Simulation summary

Calculations on a (001)-oriented surface of triclinic SrGeO₃ (strontium germanate) in P1̄, No. 2 (2 Sr termination above a half-occupied layer of O and O, from the bulk band edges) with r²SCAN yield a CBM depth below vacuum of 0.75 eV.
With PBEsol, we obtain for trigonal Co₃GeSi₅ in P3m1, No. 156 a crystal density of 5.62 g/cm³ and a total density of states (TDOS) at EF of 0.34 per eV per atom.
With r²SCAN, we obtain for triclinic BaGa₂GeS₆ (BGGS) in P1, No. 1 a band-gap shift per unit pressure of -57.2 meV/GPa, a computed derivative of the band gap with respect to ln V of 2.01 eV and a bulk modulus of 35.1 GPa.
With PBEsol, we obtain for In3Ga2P2As3 in C2 (on the lattice of In3Ga2P2Sb3) (remark: without LO-TO splitting) a top zone-centre optical mode of 281 cm⁻¹.
Calculations on CaSiSe3 in P21/c with r²SCAN+rVV10 yield a computed lowest direct bandgap of 2.41 eV.
Calculations on trigonal AcBi₂Li₂Na in P3̄m1, No. 164 with PBEsol yield a bulk modulus of 36 GPa.
With r²SCAN, we obtain for MgZn4O5 in P3m1 a shortest Mg–O distance of 1.96 Å and a shortest Zn–O distance of 1.97 Å.
Calculations on rhombohedral CCoIn₂La₆ in R3̄, No. 148 with r²SCAN yield an In 5s orbital occupancy per atom of 1.3, a centre of gravity of the occupied In 5s states with respect to the Fermi energy of -5.09 eV, an In 5p orbital occupancy per atom of 2.3, a centre of gravity of the occupied In 5p states with respect to the Fermi energy of -1.06 eV, a C 2p orbital occupancy per atom of 3.0 and a centre of gravity of the occupied C 2p states with respect to the Fermi energy of -2.21 eV.
With MGGAC, we obtain for cubic GaMn₂Ti in Fm3̄m, No. 225 (ε_biax = -1.2% in the (001) plane) (remark: doubtful) a net spin moment of 1.26 Bohr magnetons per atom.
Calculations on the (211) surface of W4Si3 in I-43d with r²SCAN yield an E_surf of 2.15 J m-2.
With r²SCAN+rVV10, we obtain for cubic ordered CsSn₀.₅Ge₀.₅Br₃ in Fm3̄m, No. 225 a highest nuclear quadrupole resonance frequency of bromine of 98.6 MHz.
Calculations on Al2Se3 in R-3c with r²SCAN yield a mean atomic volume of 20.5 Å³ per atom. In the lab, Al2Se3 (Cc) shows a volume of 24.63 Å³/atom (diffraction).